| compound | space group | case | functional | remark | result | experiment |
|---|---|---|---|---|---|---|
| In₂Te₃ (indium sesquitelluride) | Imm2, orthorhombic | - | PBE | - | volume 38.2 Å³ per atom | In2Te3 (F-43m): volume 35.18 Å³/atom (diffraction) |
| Sc6Te3Se2S | C2/m | - | r2SCAN | - | resistivity times mean free path along worst axis 386 ×10⁻¹⁶ Ω m² | - |
| SrPoS₃ | Pna2₁, orthorhombic | - | r2SCAN+rVV10 | - | calculated band gap 1.03 eV | - |
| ThS3 | P21/m | - | HSE06 | - | calculated layer band gap 2.98 eV | - |
| a-Sn₀.₅₅In₀.₄₅O₁.₇₈ | - | - | r2SCAN with HSE06's shift | a learned potential made the glass | refractive index at 633 nm 2.110 | - |
| La₂CuRhO₆ | P1̄, triclinic | - | r2SCAN+U | - | nearest neighbours (Cu–O) 1.97 Å; nearest neighbours (Rh–O) 1.97 Å; nearest neighbours (La–O) 2.40 Å | - |
| WIr5 | Cmmm | - | PET-OMAD-S (machine-learned potential) | - | bulk modulus 343 GPa | - |
| BaScBSe₄ | P2₁/m, monoclinic | - | r2SCAN | - | energy above hull 85 meV/atom; cohesive energy 4.61 eV/atom; density 4.97 g/cm³ | - |
| Tm2S3 | Ia-3 | - | GW (G0W0@r2SCAN) | 4f levels left out | calculated band gap 3.87 eV | Tm2S3 (cubic): band gap 2.43 eV |
| Cs2K2OI2 | I4/mmm | - | SCAN | - | volume 40.0 Å³ per atom | - |
| Cm₂SnI₂ | P3̄m1, trigonal | - | r2SCAN+rVV10 | - | volume 36.9 Å³ per atom | - |
| CrO(OH) | Pmn21 | - | r2SCAN+U | - | mean phonon frequency (Cr) 317 cm-1; mean phonon frequency (O) 501 cm-1; mean phonon frequency (H) 1588 cm-1 | - |
| LiMgGe | Pmmn | - | r2SCAN | - | formation energy -0.34 eV per atom | - |
| ScTaO4 | I-4m2 | - | LDA | - | lowest optical phonon at the zone centre (negative if imaginary) 113.2 cm⁻¹ | - |
| ilmenite cadmium metastannate | R3̄, rhombohedral | (101̄0) in-plane biaxial strain of +2.4% | r2SCAN | - | energy relative to the unstrained cell 9.677 meV/atom; mean in-plane stress, positive in tension 4.844 GPa | - |
| Sr₃US₆ | R3̄c, rhombohedral | temperature: 300 K | r2SCAN+rVV10 | - | frequency below which heat is carried in 100 nm grains (50%) 48 cm-1; frequency below which heat is carried in 100 nm grains (90%) 290 cm-1 | - |